Computed values

With PET-OMAD-S (machine-learned potential), we obtain for Al$_{2}$ZrGe [I4/mmm, #139] a formation energy from the elements of -0.5 eV per atom.
With HSE, we obtain for Fe$_{7}$CoMg$_{2}$SrKO$_{16}$ [P1, #1] a largest local moment of 3.68 μ_B, a magnetization of 0.00 T and a lowest energy among non-FM spin configurations, referenced to FM of -369 meV per magnetic atom.
Calculations on RuLi$_{2}$O$_{3}$ [Immm, #71] with LAK yield a theoretical bandgap energy of 0.0 eV. As measured, RuLi2O3 (monoclinic dimerized honeycomb (valence bond crystal), P21/m) has a band gap of 0.11 eV (single crystal, 300 K, infrared reflectance with Tauc-Lorentz fit).
With r²SCAN, we obtain for CuAg$_{2}$NTe$_{4}$ [P$\bar{4}$2$_{1}$m, #113] a density of states within about 0.4 eV of the Fermi energy of 0.481 states/eV per atom and an energy relative to the I$\bar{4}$ ordering of 5.959 meV atom⁻¹.
With r²SCAN, we obtain for Pt$_{3}$Fe$_{2}$V$_{3}$ [Immm, #71] a bulk modulus K of 187 GPa.
With HSE06 + spin-orbit coupling, we obtain for free holes in Sb$_{2}$Te$_{3}$ [P$\bar{3}$m1, #164] a largest ratio of power factor to scattering time at room temperature of 13 ×10¹⁰ W/(m K² s).
With HSE, we obtain for V$_{2}$TiS$_{6}$ [C2/m, #12] a theoretical bandgap energy of 0.1 eV.
With MS-B86bl, we obtain for AgInGeTe2S2 [C2] an energy relative to the composition-weighted average of AgInGeS$_{4}$ and AgInGeTe$_{4}$ in their I$\bar{4}$ forms of 18.50 meV atom⁻¹.
Calculations on ordered AlP$_{0.6}$As$_{0.4}$ [I$\bar{4}$m2, #119] with GGA-PBEsol yield a n$_{avg}$ (long-wavelength limit, mean over directions) of 2.966.
Calculations on YPb$_{2}$SbO$_{6}$ [C2/m, #12] with r²SCAN yield a bulk modulus K of 140 GPa.
Calculations on P4/nmm ZrSiS(001) on Fm-3m CaS(100) with r2SCAN+rVV10 with HSE06 band edges (remark: this method failed a lab check: a barrier's change between two metals on one substrate) yield a Schottky barrier Φ$_{n}$ of 2.64 eV and a Schottky barrier Φ$_{p}$ of 0.760 eV.
With r²SCAN, we obtain for tetragonal TbCo9Si4 [I4/mcm] a total magnetic moment without the 4f contribution of 10.05 μB per formula unit, a magnetisation excluding the 4f contribution of 0.69 T and a spin polarization P at E$_{F}$ (%, excl. 4f moments) of 58.
With r2SCAN+U, we obtain for Ba4Mn2PtO10 [Cmce] a stiffness matrix element C$_{44}$ of 56.4 GPa, a stiffness matrix element C$_{55}$ of 48.9 GPa and a stiffness matrix element C$_{66}$ of 45.1 GPa.
Calculations on MnCu$_{2}$Rb$_{3}$Br$_{8}$ [P$\bar{3}$m1, #164] with r2SCAN+U+rVV10 yield a Br 4p orbital occupancy per atom of 5.6 and an E$_{F}$-referenced center of mass of the occupied Br 4p partial DOS of -2.61 eV.
With r2SCAN+rVV10, we obtain for CaY2Te3 [P-3m1] a theoretical bandgap energy of 0.0 eV.
With r2SCAN+rVV10, we obtain for ZnInGaSe4 [I-4] a ΔE(VB1–VB2) of 0.00 eV.